Simulation summary

| Formula | Symmetry | System | Functional | Remark | Result | observed |
|---|---|---|---|---|---|---|
| Ce2NaRb3S6 | No. 12 | - | r²SCAN + SOC | - | spin splitting ΔEVB 0.00 meV; α (VB spin splitting) 0.00 eV Å; spin splitting of the conduction band 0.00 meV; spin-splitting coefficient α for conduction electrons 0.00 eV Å | - |
| ordered W0.5Mo0.5S2 | No. 164 | - | r²SCAN+rVV10 | - | pressure coefficient dω/dp of the highest optical phonon 2.9 cm-1/GPa; Grüneisen parameter γi of the highest-wavenumber mode 0.25; γ_min for phonon modes with ω ≥ 50 cm-1 0.19; elastic bulk modulus 41 GPa | - |
| YUPt6 | P4/mmm | - | DFT (r2SCAN) | the magnetic order is undecided | largest local moment 1.59 Bohr magnetons; magnetisation μ0M 0.13 T; unsigned degree of spin polarisation at EF 63 % | - |
| Bi2INdO4 | No. 123 | - | DFT (r2SCAN) | - | V/N 19.3 Å^3/atom | volume 18.84 Å³/atom (diffraction) |
| Cu2In4PS4Sb | No. 21 | - | hybrid DFT (HSE06) | - | calculated minimum direct band gap 0.595 eV | - |
| I4Rb2Se | No. 139 | - | r²SCAN+rVV10 | - | electric field gradient (EFG) Vzz at rubidium nuclei -0.47 ×10²¹ V/m²; Rb quadrupolar asymmetry parameter ηQ 0.00; Rb NQCC (absolute value) 1.53 MHz; highest nuclear quadrupole resonance frequency of rubidium 0.765 MHz; electric field gradient (EFG) Vzz at selenium nuclei -89.7 ×10²¹ V/m²; Se quadrupolar asymmetry parameter ηQ 0.00 | - |
| Al5NiSc3 | No. 189 | - | DFT (r2SCAN) | - | wavelength of the reflectance dip 430 nm; reflectance R(λ_dip) 44 % | - |
| Hf4ScSe8 | No. 166 | - | DFT (r2SCAN) | - | density of states at the Fermi level with spin-orbit coupling 0.35 per eV per atom | - |
| ordered KSe0.5S0.5 | No. 186 | biaxially strained by +4.5% in the (0001) plane | r²SCAN+D3(BJ)-ATM | - | V/N 32.7 Å^3/atom | - |
| H6NO2P | No. 67 | - | r²SCAN+rVV10 | - | V/N 8.1 Å^3/atom | volume 8.51 Å³/atom (diffraction) |
| Na2YPuO6 | R3 | - | hybrid DFT (HSE06) | - | calculated energy gap 3.28 eV | - |
| Br10K4ORu2 | No. 139 | - | r²SCAN+rVV10 | - | Br 4p orbital occupancy per atom 5.4; occupied Br 4p band center relative to the valence band maximum -1.92 eV | - |
| LaScPd2Ga2 | P-3m1 | - | DFT (r2SCAN) | - | G-modulus 17.9 GPa; tensile modulus 50.4 GPa; Poisson's ratio (μ) 0.41; ρ 7.40 g/cm^3; bulk modulus −V(∂P/∂V) 89.0 GPa; universal anisotropic index 7.4 | - |
| YGa2(11-20) [P6/mmm]/Zr(10-10) [P6_3/mmc] interface, fit 4 | - | - | r²SCAN+rVV10 | - | work per unit area to separate the interface into two free surfaces 3.03 J/m²; shortest nearest-neighbour distance across the interface 2.63 angstrom; contact potential difference 0.518 eV | - |
| B6Mn23 | No. 225 | under 1.5 GPa pressure | DFT (r2SCAN) | doubtful | V/N 10.2 Å^3/atom | - |
| K6AmO6 | R-3 | - | DFT (r2SCAN) | - | electric field gradient (EFG) Vzz at potassium nuclei -4.72 ×10²¹ V/m²; K quadrupolar asymmetry parameter ηQ 0.93; K NQCC (absolute value) 6.89 MHz; highest nuclear quadrupole resonance frequency of potassium 3.91 MHz; electric field gradient (EFG) Vzz at oxygen nuclei 5.81 ×10²¹ V/m²; O quadrupolar asymmetry parameter ηQ 0.31 | - |
| Cl4LiTl | No. 12 | - | r²SCAN+rVV10 | - | E_f -1.33 eV per atom | - |
| Ag3Zn12Al | P4/mmm | - | DFT (r2SCAN) | - | average QTAIM atomic volume of Ag 17.8 Å3; average QTAIM atomic volume of Zn 14.3 Å3; average QTAIM atomic volume of Al 12.1 Å3 | - |
| CuF5Mg | No. 14 | - | DFT (r2SCAN) | - | Mg NQCC (absolute value) 9.89 MHz; highest nuclear quadrupole resonance frequency of magnesium 2.78 MHz | - |
| C2GeSTa4 | No. 187 | - | DFT (r2SCAN) | - | real relative permittivity (n² − k²) at 633 nm -8.8; dielectric loss factor ε″ at 633 nm wavelength 22 | - |
| KGaPH | P3m1 | - | DFT (PBEsol) | - | V/N 19.5 Å^3/atom | - |
| OTiY3 | No. 221 | - | DFT (r2SCAN) | - | E_f -1.17 eV per atom | - |
| Ag2CuMo2 | No. 107 | ε_[001] = +2.4%, uniaxial | EAM (force field) | doubtful: it relaxed to a cell whose proportions differ from the given one's by over 8% | strain energy per atom 1.807 meV/atom; σ (uniaxial, tension positive) 1.548 GPa | - |
| BaNi6P2 | No. 123 | - | DFT (r2SCAN) | - | V/N 14.8 Å^3/atom | - |